Computed values

When Y₂Cu₂O₅ (C2/m, No. 12) is calculated with DFT-PBEsol, the heat of formation is -2.25 eV per atom. As measured, Y2Cu2O5 (Pna21) has a formation enthalpy of -2210 kJ/mol (powder, 298.15 K). When CdBe₄Te₅ (I-4m2, No. 119) is calculated with r2SCAN+rVV10, the electron density-of-states effective mass is 0.71 m_e, the effective density of states at the conduction band edge at 300 K is 1.5e+19 per cm³, the energy separation to the next conduction band is 0.27 eV, the m_h is 0.58 m_e, the density of states effective mass of holes is 1.3 m_e and the valence-band effective DOS at 300 K is 3.8e+19 per cm³. We ran DFT-PBEsol on ScZrRh₆ (P4/mmm, No. 123) and found that its average DOS within approximately ±0.2 eV of the Fermi level is 0.948 states/eV per atom, its G_Hill is 110.5 GPa, its Young's modulus E in the Hill approximation is 284.9 GPa, its C11 is 398.7 GPa, its C12 is 97.53 GPa and its C13 is 178.3 GPa. When ZrZn2Ge2 (P-3m1) is calculated with DFT-r2SCAN, the E_p,mid/E_p,max of the three principal plasma energies is 0.80, the total solar absorptance of a smooth, flat surface is 47 %, the T_vis (daylight, 10 nm thick film) is 20 %, the LSPR quality factor −ε′/ε″ (λ = 633 nm) is 0.00, the reflectance R at λ = 633 nm is 52 % and the polarization contrast in reflectance at 633 nm is 11 points. We ran DFT-r2SCAN on MoPt₄ (I4/m, No. 87) and found that its DOS(E_F) (with SOC) is 0.79 per eV per atom. We ran DFT-r2SCAN on NaErO₂ (R-3m, No. 166) and found that its electron Fröhlich parameter α_e is 2.04, its conduction-band polaron binding energy is 140 meV, its e⁻ polaron eff. mass is 0.60 m_e and its average energy of the polar longitudinal-optic modes is 67 meV. When electron transport in gold(III) oxide (Au₂O₃) (Fdd2, No. 43) is calculated with r2SCAN+SOC (remark: The undoped crystal's own electrons and holes change the coefficient by 10 μV/K or more up to 10¹⁸ per cm³ at 900 K, and the second set's often at heavier doping and lower temperature too. Those values hang on the gap, and on giving electrons and holes the same relaxation time. r2SCAN usually makes a gap too narrow. HSE06 gives these bands a gap of 2.47 eV), the Seebeck coefficient at 600 K and a carrier concentration of 1e+18 cm⁻³ is -680 μV/K, the Seebeck coefficient at 600 K and a carrier concentration of 1e+19 cm⁻³ is -483 μV/K, the Seebeck coefficient at 600 K and a carrier concentration of 1e+20 cm⁻³ is -290 μV/K and the Seebeck coefficient at 600 K and a carrier concentration of 1e+21 cm⁻³ is -124 μV/K. We ran DFT-r2SCAN on Co₆Al (R-3, No. 148) and found that its magnetic moment is 1.57 μB per atom.